At the r2SCAN+rVV10 level, LiClF2 (C2/m) shows a cell volume per atom of 12.6 Å^3/atom.
According to PET-OMat-S (machine-learned potential), Li2FeO3 (Cmc21) (-1% biaxial strain in the (100) plane) has a ΔE vs. the undeformed cell of 0.863 meV per atom and an average in-plane stress (σ_xx + σ_yy)/2 (tensile > 0) of -1.225 GPa.
At the DFT-LDA level, CuIr (P4/mmm, #123) shows a lowest zone-center optical phonon frequency (negative if imaginary) of 171.6 cm-1.
At the PET-OMat-S (machine-learned potential) level, bcc Ba (at a pressure of 3 GPa) shows a cell volume per atom of 50.0 Å^3/atom. In experiments on Ba (Im-3m) at ambient pressure, the volume is 63.44 Å³/atom (300 K, diffraction).
According to DFT (PBEsol), Ca2Al3Si (R-3m, #166) has a density of 2.64 g/cm3 and a N(E_F) of 0.43 per eV per atom.
According to DFT (PBE), RuGa (R-3m) has a density of states N(E) averaged over approximately E_F ± 0.4 eV of 0.773 states/eV per atom.
According to SCAN, In2AlGaP2As2 (Pm, #6) has a cell volume per atom of 24.0 Å^3/atom.
According to r2SCAN+rVV10, inverse perovskite Eu3PbO has a shear modulus G of 40.7 GPa and a modulus of elasticity in tension of 99 GPa.
According to PBE+D3(BJ), a nanosheet of MoSeS (Pm, #6) (1-layer-thick film) has a cleavage energy E_cl of 0.54 J/m2.
At the DFT (PBE) level, a neutral N interstitial in WRh3 (P63/mmc) (under +1% of biaxial strain in the (0001) plane, 24-atom cell, Rh-rich) shows a formation energy E_f of 1.61 eV.
At the HSE06 hybrid DFT level, a nanosheet of HfTe5 (remark: doubtful: the k-points may have missed a band edge, or a crossing of bands) shows an electron affinity χ of 4.27 eV.
According to HSE06 hybrid DFT, Li5VOF5 (P4/mmm) has a theoretical electronic band gap of 3.13 eV.
At the r2SCAN+D4 level, HgCd2Cl6 (C2/m) shows a density of 4.64 g/cm3 and an energy above the lowest-energy combination of other phases of 12 meV per atom.
At the DFT (PBEsol) level, ZrSi3O8 (Fmm2, #42) (under biaxial strain of +1.5% in the (100) plane) shows a theoretical smallest valence-to-conduction band gap at the same k-point of 4.763 eV.
According to r2SCAN+rVV10, Ag4Bi (Ccce) has a theoretical electronic band gap of 0.00 eV.
At the r2SCAN meta-GGA level, NaNO3 (P-1, #2) shows a theoretical smallest valence-to-conduction band separation at the same k-point of 3.97 eV.
At the GW (G₀W₀@PBEsol) level, wurtzite ZnS shows a theoretical electronic band gap of 3.42 eV. As measured, it has a band gap of 3.91 eV (2H, 2 K, gap at Gamma).
According to r2SCAN meta-GGA, ZrRuNb2N4 (P-6m2) has a lowest zone-center optical phonon frequency (negative if imaginary) of -293.2 cm-1.
At the r2SCAN meta-GGA level, HSiBO3 (R3, #146) shows a density of 0.87 g/cm3, an energy above the lowest-energy combination of other phases of 73 meV per atom and a cohesive energy of the solid of 5.77 eV per atom.
At the r2SCAN meta-GGA level, ScCuSn (P6_3mc, #186) shows an E_form of -0.59 eV per atom.
At the DFT (PBE) level, LiReO4 (F-43m, #216) shows a density of 2.75 g/cm3 and a cohesive energy of the solid of 5.59 eV per atom. When LiReO4 (P-1) is measured, the density is 4.81 g/cm³.
According to GW (G₀W₀@r2SCAN), GaAs has a theoretical electronic band gap of 1.44 eV. As measured, GaAs (F-43m) has a band gap of 1.43 eV (zincblende).
At the HSE06 hybrid DFT level, rock-salt MgS shows a theoretical smallest valence-to-conduction band gap at the same k-point of 4.937 eV.
According to PBE+D3(BJ), a nanosheet of ordered GaTe0.5Se0.5 (Cm, #8) (2L) has a cleavage energy E_cl of 0.33 J/m2.